Computed values

Ba3GaSn2O9 (barium gallium tin oxide) [P-3m1, No. 164] | HSE | theoretical gap of one spin: 3.22 eV
intermetallic Ca8In [I4/mmm, No. 139] | r²SCAN | field gradient Vzz (In): -7.13 ×10²¹ V/m² | field gradient's asymmetry (In): 0.00 | quadrupole coupling size (In): 133 MHz | highest NQR line (In): 22.2 MHz
LaGaIrO6 [P-31c] | r²SCAN | electron mass (in the ab plane): 1.9 m_e | electron mass (along c): 7.0 m_e
1T-NbS2 | HSE06+D3(BJ) | volume: 17.7 Å³ per atom
Na2Ni3Cl8 (sodium nickel chloride) [R-3m, No. 166] | r2SCAN+U | mean Bader charge (Na): 0.89 e | mean Bader charge (Ni): 1.19 e | mean Bader charge (Cl): -0.67 e
HfMoCN [P-6] | GGA-PBEsol | density of states within about 0.4 eV of the Fermi level: 0.448 states/eV per atom | shear modulus (Hill average): 113.3 GPa | Young's modulus (Hill average): 297.0 GPa | elastic constant C11: 385.3 GPa | elastic constant C12: 213.8 GPa | elastic constant C13: 152.4 GPa
skippenite (Bi2Se2Te) [R-3m, No. 166], I substitutional on Se (I_{Se}), site fraction 1/14 | PBEsol+D3(BJ) | theoretical widest gap near the Fermi level: 0.722 eV | theoretical gap between filled and empty levels: 0.000 eV; vs experimental value: undoped Bi2Se2Te (alloy, R-3m): band gap 0.25 eV (ARPES at 10-80 K)
Pb2ScOsO6 (lead scandium osmium oxide) [C2/m, No. 12] | r²SCAN | volume: 13.0 Å³ per atom
MgFeScO4 (magnesium iron scandium oxide) [Imma, No. 74] | r2SCAN+U | volume: 11.1 Å³ per atom
AgPO3 [C2/m] | GGA-PBEsol (remark: doubtful) | mean electronic relative permittivity: 4.484 | long-wavelength refractive index (mean over directions): 2.118
ZrRhP (zirconium rhodium phosphide) [Pnma, No. 62] | HSE06+SOC | undoped Seebeck coefficient (c, 300 K): 4 μV/K | undoped Seebeck coefficient (c, 600 K): -15 μV/K | undoped Seebeck coefficient (c, 900 K): -31 μV/K
SrCa3Ag6Al2 [R3m] | r²SCAN | lowest optical phonon at the zone centre (negative if imaginary): 58.06 cm⁻¹
F36 Mo3 O4 Sb4 V1 [P1, No. 1] | HSE | theoretical least direct gap: 3.09 eV
intermetallic Zr2Ni2AlBi [I-42d, No. 122], p-type conduction | HSE06+SOC | Seebeck coefficient at 600 K (doping 1e+18 per cm³): 463 μV/K | Seebeck coefficient at 600 K (doping 1e+19 per cm³): 558 μV/K | Seebeck coefficient at 600 K (doping 1e+20 per cm³): 365 μV/K | Seebeck coefficient at 600 K (doping 1e+21 per cm³): 179 μV/K
CaY4AgAlBi [Fmmm] | GGA-PBEsol | volume: 26.8 Å³ per atom
intermetallic Hf4IrBi2 [I4/mcm, No. 140] | r²SCAN | theoretical band gap with spin-orbit coupling: 0.00 eV
Mg2HgCdSe4 [I-42m], (101) surface, ending in half a plane of Se over Hg, from the bulk band edges | HSE | surface electron affinity: 4.94 eV
CsYAgTe3 (cesium yttrium silver telluride) [Cmcm, No. 63] | optB86b-vdW | density: 5.66 g/cm³ | energy above competing phases: 35 meV/atom | states at Fermi level: 0.48 per eV per atom
Sr2BiNiO6 (strontium bismuth nickel oxide) [I4/m, No. 87] | r2SCAN+U | electron density of states mass: 2.0 m_e | effective density of conduction states at 300 K: 6.9e+19 per cm³ | distance to the next conduction band of its spin: 2.88 eV | distance to the conduction bottom of the other spin: 0.66 eV | hole mass: 0.81 m_e | hole density of states mass: 0.69 m_e
cubic InAs(110) with a cubic CdSe(110) overlayer, lattice match 2 | r2SCAN+rVV10 (remark: this method missed its lab check) | valence offset (film less substrate): -0.78 eV | conduction offset (film less substrate): 0.11 eV
Cd1 O6 Te1 Ti1 [P312, No. 149] | GGA-PBEsol | electron effective mass: 0.43 electron masses
CaB3O5(OH) [Pna21] | r²SCAN | r2SCAN gap without the coupling: 6.29 eV
SrNi2P2 (strontium nickel phosphide) [I4/mmm, No. 139] | HSE | bulk modulus: 67 GPa
monoclinic ZrO2 [P21/c], Ga on Zr's site next to La on Zr's site | HSE (remark: the host may rearrange around Ga_Zr–La_Zr(+1); a lower state of Ga_Zr–La_Zr(+1) may be missing) | net spin moment (charge +1): 1 μB